Computed values

Formula; Symmetry; Case; Functional; Remark; Result; experiment
RaSbO2Br; Cmcm; -; DFT-r2SCAN; -; "oxygen electric field gradient (V_zz) 6.89 ×10²¹ V/m²; asymmetry parameter of the electric field gradient at O 0.67; absolute value of eQV_zz/h at the oxygen nucleus 4.27 MHz; highest NQR transition frequency for O 1.19 MHz; bromine electric field gradient (V_zz) 2.45 ×10²¹ V/m²; asymmetry parameter of the electric field gradient at Br 0.84"; -
Sn2Se3S; P-1; -; r²SCAN+SOC; The undoped crystal's own electrons and holes change the coefficient by 10 μV/K or more up to 10¹⁸ per cm³ at 600 K and up to 10¹⁹ at 900 K, and the second set's often at heavier doping and lower temperature too. Those values, of which some even have their sign reversed, hang on the gap, and on giving electrons and holes the same relaxation time. r2SCAN usually makes a gap too narrow. HSE06 gives these bands a gap of 1.06 eV; "undoped electrical conductivity over relaxation time along the best-conducting direction at 600 K 0.020 ×10¹⁸ per Ω m s; undoped electrical conductivity over relaxation time along the best-conducting direction at 900 K 0.36 ×10¹⁸ per Ω m s; σ_2/τ (undoped, 600 K) 0.018 ×10¹⁸ per Ω m s; σ_2/τ (undoped, 900 K) 0.34 ×10¹⁸ per Ω m s; σ_3/τ (undoped, 600 K) 0.013 ×10¹⁸ per Ω m s; σ_3/τ (undoped, 900 K) 0.23 ×10¹⁸ per Ω m s"; -
cotunnite-type calcium hydride; -; -; PET-OMAD-S (machine-learned potential); -; "Voigt–Reuss–Hill shear modulus 31.93 GPa; E_Hill 78.38 GPa; polycrystalline Poisson's ratio ν (Hill average) 0.227; aggregate compressional wave velocity V_P 6.650 km s⁻¹; polycrystalline transverse sound velocity 3.950 km s⁻¹; Debye characteristic temperature from elastic data 578.9 K"; -
In4AlBP2Bi4; C222; superlattice with 2/2 periodicity; DFT-PBEsol; -; formation energy per atom 0.17 eV per atom; -
Zn2SnTe4; P-42m; -; r²SCAN+SOC; The undoped crystal's own electrons and holes change the coefficient by 10 μV/K or more up to 10¹⁹ per cm³ at 300 K, up to 10²⁰ at 600 K and up to 10²⁰ at 900 K, and the second set's often at heavier doping and lower temperature too. Those values, of which some even have their sign reversed, hang on the gap, and on giving electrons and holes the same relaxation time. r2SCAN usually makes a gap too narrow. HSE06 gives these bands a gap of 0.19 eV; "thermoelectric power of the undoped crystal at room temperature with density-of-states scattering -130 μV K⁻¹; thermoelectric power of the undoped crystal at 600 K with density-of-states scattering -117 μV K⁻¹; thermoelectric power of the undoped crystal at 900 K with density-of-states scattering -108 μV K⁻¹"; -
calcium hafnium sulfide; Pnma; (100) face, 2 S termination above Ca; DFT-r2SCAN; -; mean in-plane tensile surface stress 0.6 N/m; -
Y2ScSe4; Imma; -; r²SCAN+rVV10; -; "small-sphere absorption in water over the 400–700 nm range 5.0 μm²/μm³; small-sphere absorption in water over the 700–1350 nm range 17 μm²/μm³"; -
4H-SiC covered by a-BO1.09N0.27; -; -; DFT-r2SCAN; a learned potential made the glass; "volumetric mass density of the gate dielectric 1.680 g/cm3; insulator's high-frequency relative permittivity ε_∞ 2.234"; -
MnP-type platinum monogermanide; -; -; BEEF-vdW; -; formation energy per atom -0.41 eV per atom; formation enthalpy -91 kJ/mol (by direct synthesis calorimetry)
LiSbF6; R-3; F vacancy; r²SCAN with HSE06 band edges; -; "0–0 transition energy for hole capture starting from charge state 0 4.54 eV; reorganisation energy λ for hole capture by a centre of charge 0 2.12 eV; average phonon energy for hole capture in charge state 0 48 meV; lower bound on the electron–phonon coupling strength (Huang–Rhys S) for hole capture at defect charge 0 44.6; classical barrier height E_b for nonradiative h⁺ capture at q = 0 0.69 eV; emission maximum assuming radiative hole capture by a center of charge 0 2.42 eV"; -
NaSrIrH6; F-43m; -; RPA@r²SCAN; -; formation energy per atom -0.57 eV per atom; -
VSnO2; R-3m; -; DFT (LDA); -; "average DOS within approximately ±0.2 eV of the Fermi level 1.024 states/eV per atom; Fermi velocity averaged over the Fermi surface 1.916 10⁵ m/s; spin polarisation near the Fermi level 89.20 %; largest atomic spin magnetic moment 1.734 Bohr magnetons"; -
Ca4Hf4O11; Pm; -; DFT-r2SCAN; signs depend on the cell's orientation; "ionic contribution to the electro-optic coefficient r31 5.37 pm/V; ionic contribution to the electro-optic coefficient r53 3.91 pm/V; ionic contribution to the electro-optic coefficient r11 4.53 pm/V; ionic contribution to the electro-optic coefficient r51 -3.41 pm/V; ionic contribution to the electro-optic coefficient r13 -2.92 pm/V; ionic contribution to the electro-optic coefficient r42 -2.02 pm/V"; -
NiSn(PO4)2; P2_1/m; -; r²SCAN+U; -; "n(Ni 3d) per atom summed over filled states 8.2; normalized first moment of the occupied Ni 3d projected density of states about the VBM -2.23 eV; n(Sn 5s) per atom summed over filled states 0.6; normalized first moment of the occupied Sn 5s projected density of states about the VBM -8.13 eV; n(Sn 5p) per atom summed over filled states 0.9; normalized first moment of the occupied Sn 5p projected density of states about the VBM -5.58 eV"; -
TbZn12; I4/mmm; -; DFT-r2SCAN; -; "unscreened Drude ħω_p 5.89 eV; lowest of the three principal unscreened plasma energies 5.11 eV; position of the lowest plasmon resonance 12.37 eV; solar absorptance at zero transmittance 32 %; visible light transmittance of a 10 nm film 10 %; width of the photon-energy range with hyperbolic dispersion 0.00 eV"; -
CaSnF6(01-12) on an InGa3N4(010) [wurtzite (11-20)] substrate; -; -; r²SCAN+rVV10 with HSE06 band edges; -; "band offset VBM(film) − VBM(substrate) -4.29 eV; band offset CBM(film) − CBM(substrate) 1.49 eV"; -
Na5OsO6; C2/m; -; DFT-r2SCAN; -; "avg. Bader charge (Na) 0.87 e; avg. Bader charge (Os) 2.74 e; avg. Bader charge (O) -1.18 e"; -
CaAgSbTe3; P21/m; Li on Ca's site; r²SCAN+rVV10 with HSE06 band edges; -; "charge-state transition level (-1/0) referenced to the VBM 0.00 eV; charge-state transition level (-1/0) under the CBM 1.21 eV"; -
Nb3Sb2Te5; I-43m; -; DFT-r2SCAN; -; "Fröhlich α (electrons) 0.072; E_b (electron polaron) 1.6 meV; polaron mass for electrons 0.35 m_e; hole Fröhlich parameter α_h 0.190; E_b (hole polaron) 4.2 meV; m_pol (holes) 2.0 m_e"; -
Hf6ON; P-31c; -; DFT-r2SCAN; -; "imaginary part of the interband dielectric function at 3 eV 14; imaginary part of the interband dielectric function at 5 eV 7.1"; -
Na4RuH6; R-3c; -; DFT-r2SCAN; -; "m_h (∥ ab) 16 m_e; hole effective mass along c 12 m_e"; -
CsNaZnO2; C2/c; -; r²SCAN+D3(BJ); -; static dielectric constant κ 10.5; -
La5Sn2Sb; I4/mcm; 119Sn Mössbauer spectrum; DFT-r2SCAN; -; "isomer shift (IS) at the Sn site relative to CaSnO3 or SnO2 1.93 mm/s; nuclear quadrupole splitting of Sn -1.07 mm/s; tin electric field gradient (V_zz) 11.7 ×10²¹ V/m²; asymmetry parameter of the electric field gradient at Sn 0.83"; -
InGa3S4; R3m; -; HSE06+D3; -; calculated energy band gap 2.27 eV; -